DFT results

r2SCAN predicts that Pb2CdMg2Ba in Amm2, no. 38 has a formation energy from the elements of -0.37 eV/atom.

r2SCAN gives LuSr2F7 in I4mm, no. 107 a formation energy from the elements of -4.23 eV/atom.

r²SCAN+rVV10 gives Cs4Cu3Se4O12 in P-1, no. 2 a formation energy from the elements of -1.18 eV/atom.

r2SCAN gives CuLa3GeSe7 in P6_3, no. 173 a formation energy from the elements of -1.64 eV/atom.

r2SCAN predicts that VAg3O4 in Pmn2_1, no. 31 has a formation energy from the elements of -1.24 eV/atom.

r2SCAN gives K3TeBr in R-3, no. 148 a formation energy from the elements of -1.43 eV/atom.

HSE06 gives VFe3Li2O8 in Imm2, no. 44 a formation energy from the elements of -2.01 eV/atom.

PBE gives Ga6As4BiSb in P-4m2, no. 115 (m/n superlattice, m = 1, n = 1) a formation energy from the elements of -0.22 eV/atom.

r2SCAN gives Lu4La2O9 in C2/m, no. 12 a formation energy from the elements of -3.75 eV/atom.

LAK predicts that Mg3S2 in R32, no. 155 (remark: doubtful: it includes the strain energy of another functional's geometry) has a formation energy from the elements of -0.71 eV/atom.

r2SCAN predicts that In4NiK in Cmcm, no. 63 has a formation energy from the elements of -0.15 eV/atom.

PBE gives Hf2TiC3 in P-3m1 a formation energy from the elements of -0.93 eV/atom.

r2SCAN predicts that Pt4Fe5Zr in P4/m, no. 83 has a formation energy from the elements of -0.42 eV/atom.

HSEsol predicts that Zn2PI in I-42d has a formation energy from the elements of -0.44 eV/atom.

r2SCAN gives In2CaP2 in P6_3/mmc, no. 194 a formation energy from the elements of -0.78 eV/atom.

PBE gives AgVO3 in R32 a formation energy from the elements of -1.65 eV/atom.

HSE06+D3 gives Hg2AgTe2I in Cm, no. 8 a formation energy from the elements of -0.20 eV/atom.

PBE gives CeCu2Al7 in Cmmm a formation energy from the elements of -0.22 eV/atom.

PBE gives CaLi2C6P in P3m1, no. 156 a formation energy from the elements of -0.29 eV/atom.

PBE predicts that VNbCO in P3m1 has a formation energy from the elements of -1.13 eV/atom.

r²SCAN+rVV10 gives HgSO4 in Cmcm, no. 63 a formation energy from the elements of -1.16 eV/atom. Experimentally, HgSO4 (Pmn21) has a formation enthalpy of -1.222 eV/atom (powder, standard thermochemical table).

r²SCAN+rVV10 gives wurtz-stannite CdAg2GeS4 a formation energy from the elements of -0.43 eV/atom.

HSE06 predicts that δ-TaON has a formation energy from the elements of -1.97 eV/atom.

r2SCAN gives Fe2BaAs2 in I4/mmm, no. 139 a formation energy from the elements of -0.68 eV/atom.